First-principles data

OsRb3Cs2O6 [No. 12] was studied in hybrid DFT (HSE06), where its theoretical minimum vertical gap between the valence and conduction bands equals 1.35 eV. AsTeSe2 [No. 1] was studied in hybrid DFT (HSE06), where its theoretical minimum vertical gap between the valence and conduction bands equals 1.81 eV. Within hybrid DFT (HSE06), InAgSiS4 [No. 82] is found to have a theoretical minimum vertical gap between the valence and conduction bands of 3.25 eV and a theoretical Eg (with SOC) of 2.91 eV. Ga2Ag2Se3S [No. 5] was studied in hybrid DFT (HSE06), where its theoretical minimum vertical gap between the valence and conduction bands equals 1.65 eV and its theoretical Eg (with SOC) equals 1.61 eV. Within HISS, Tl2CdSnSe4 [I-42m] (on the r2SCAN+rVV10 structure) is found to have a theoretical minimum vertical gap between the valence and conduction bands of 1.25 eV. As measured, it has a band gap of 1.39 eV (optical). infinite-layer CuCaO2 was studied in hybrid DFT (HSE06), where its theoretical minimum vertical gap between the valence and conduction bands equals 3.07 eV. ScMgAgF6 [No. 163] was studied in hybrid DFT (HSE06), where its theoretical minimum vertical gap between the valence and conduction bands equals 5.25 eV and its theoretical Eg (with SOC) equals 5.16 eV. Within hybrid DFT (HSE06), CeB4O8H2Cl [No. 9] is found to have a theoretical minimum vertical gap between the valence and conduction bands of 4.78 eV.